DFT results

## Hf3Cu4SiGe (P-6)
PET-OMAD-S (machine-learned potential) results
volume: 15 Å³/atom

## orthorhombic AlGa2PdCa (#44)
DFT (r2SCAN) results
remark: metallic, and in good metals electrons carry most of the heat
bulk over shear modulus: 2.37
longitudinal sound speed: 4.78 km/s
transverse sound speed: 2.48 km/s
mean sound speed: 2.78 km/s
Debye temperature: 309 K
minimum lattice thermal conductivity: 0.76 W/(m K)

## orthorhombic ScLaO3
hybrid DFT (HSE06) results
calculated band gap: 5.9 eV
observed: band gap 6.0 eV (onset of optical conductivity)

## hexagonal Al3PdLa3Ge2 (#189), (10-10)-oriented surface, top layer La, then Ge
DFT (r2SCAN) results
tensile surface stress averaged over directions: 0.9 N/m

## monoclinic Ga3Cu7Th2 (#10), (100)-oriented surface
DFT (r2SCAN) results
work function: 4.0 eV

## orthorhombic RhCsF5 (#74)
hybrid DFT (HSE06) results
calculated band gap: 2.6 eV

## rhombohedral Sb2Te3
DFT (r2SCAN) results
energy given off on taking up solid Mg: 1.90 eV per Mg atom
mass that the first step takes up as Mg: 11.6 %

## rhombohedral BaClBr (#166)
DFT (r2SCAN) results
volume: 36 Å³/atom

## LaPdIn2 (Cmcm)
DFT (r2SCAN) results
vibrational free energy (50 K): 18 meV/atom
vibrational free energy (100 K): 11 meV/atom
vibrational free energy (200 K): -18 meV/atom
vibrational free energy (298 K): -59 meV/atom
vibrational free energy (600 K): -229 meV/atom
vibrational free energy (1000 K): -515 meV/atom

## trigonal Th2N2S (#164), electrons in the conduction band
r2SCAN+SOC results
highest power factor over relaxation time (300 K): 5.1 ×10¹⁰ W/(m K² s)
highest power factor over relaxation time (600 K): 17 ×10¹⁰ W/(m K² s)
highest power factor over relaxation time (900 K): 31 ×10¹⁰ W/(m K² s)

## monoclinic BeKRbI4 (#11)
r2SCAN+rVV10 results
electron mass (at 13° from c): 0.34 m_e
electron mass (along b): 0.43 m_e
electron mass (at 13° from the normal to the bc plane): 0.50 m_e

## tetragonal ZnAuMg6 (#139)
DFT (r2SCAN) results
colour CIELAB (L*): 94
colour CIELAB (a*): 0.00
colour CIELAB (b*): -1
colour CIELAB (C*): 1

## cubic Bi3Pr4 (#220)
r2SCAN+rVV10 results
sizes of spin moments without 4f moments (with spin-orbit coupling, Pr): 0.26 μB
net spin moment without 4f moments (with spin-orbit coupling): 2.30 μB per formula unit

## orthorhombic In4AuPdNa2 (#38)
DFT (r2SCAN) results
electrons per atom (filled shells, In 5p): 2.2
band centre from the Fermi level (filled shells, In 5p): -2.79 eV

## Ir2RhAl4 (R-3m)
DFT (PBEsol) results
density of states within about 0.2 eV of the Fermi level: 0.422 states/eV per atom
shear modulus (Hill average): 81.08 GPa
Young's modulus (Hill average): 212.8 GPa
elastic constant C11: 319.9 GPa
elastic constant C12: 131.7 GPa
elastic constant C13: 128.2 GPa

## hexagonal CoAgS2 (#194)
DFT (r2SCAN) results
electron density of states mass: 1.6 m_e
effective density of conduction states at 300 K: 5e+19 per cm³
distance to the next conduction band: 0.76 eV
hole mass: 2.2 m_e
hole density of states mass: 5.1 m_e
effective density of valence states at 300 K: 2.9e+20 per cm³

## MnNi4 (Immm)
DFT (r2SCAN) results
resistivity times mean free path along worst axis: 13.7 ×10⁻¹⁶ Ω m²
spin polarisation of current: 61 %

## tetragonal VCa4O5 (#87)
r2SCAN+U results
density: 3.74 g/cm³

## monoclinic Ge2TiF8 (#12)
hybrid DFT (HSE06) results
calculated smallest direct gap: 3.864 eV

## α-Ta2C (P-3m1), +3% biaxial strain in the (11-20) plane
DFT (r2SCAN) results
lattice constant a: 3.171 Å
lattice constant c: 5.094 Å
density: 14.34 g/cm³
mean distance to the nearest neighbour: 2.196 Å
shortest distance from Ta to its first shell of neighbours: 2.196 Å
longest distance from Ta to its first shell of neighbours: 2.253 Å
observed: unstrained Ta2C (Mo2C type, pseudohexagonal, P-3m1): a = 3.104, c = 4.941 Å; unstrained Ta2C (P-3m1): density 15.1 g/cm³ (298 K)

## CoCuAl4 (C2/m)
DFT (r2SCAN) results
density of states within about 0.2 eV of the Fermi level: 0.299 states/eV per atom

## BaPdGa2Ge (I4mm)
DFT (r2SCAN) results
reflectance (450 nm): 54 %
reflectance (550 nm): 54 %
reflectance (633 nm): 55 %
reflectance (650 nm): 55 %

## orthorhombic Re4ThSi2 (#58)
DFT (r2SCAN) results
mean Bader basin volume (Th): 20.4 Å³
mean Bader basin volume (Re): 17.1 Å³
mean Bader basin volume (Si): 14.2 Å³

## La3ScO6 (R-3)
DFT (r2SCAN) results
electron density of states mass: 0.80 m_e
effective density of conduction states at 300 K: 1.8e+19 per cm³
distance to the next conduction band: 0.10 eV
hole mass: 5.8 m_e
hole density of states mass: 12 m_e
effective density of valence states at 300 K: 1e+21 per cm³

## Ni2IrPt5 (Pbam)
DFT (r2SCAN) results
states at Fermi level with spin-orbit coupling: 1.13 per eV per atom
cohesive energy with spin-orbit coupling: 5.20 eV/atom

## TiNiZnIn (F-43m), (110) surface, 6.6 Å film
MVS results
work function: 4.6 eV

## cubic CoBiSe (#198), S_{Se}, in the growth regime where the defect forms most readily
r2SCAN with HSE06 band edges results
formation energy with Fermi level in mid gap: 0.20 eV

## monoclinic SnNaBrF2 (#11)
DFT (r2SCAN) results
calculated least direct gap with spin-orbit coupling: 3.62 eV

## rhombohedral Hg8S6SeTe (#160)
PET-OMat-S (machine-learned potential) results
lowest optical phonon at the zone centre (negative if imaginary): 12.99 cm⁻¹

## tetragonal V2FeO4 (#141)
DFT (r2SCAN) results
magnetic moment: 0.0 μB/atom
observed: V2FeO4 (spinel, Fd-3m): saturation moment per atom 0.279 μB (4.2 K)

## monoclinic Au2Pd3Sc4 (#12)
DFT (r2SCAN) results
states at Fermi level with spin-orbit coupling: 0.53 per eV per atom

## ZnCdOS (Cc)
r2SCAN+D3(BJ) results
formation energy: -1.1 eV/atom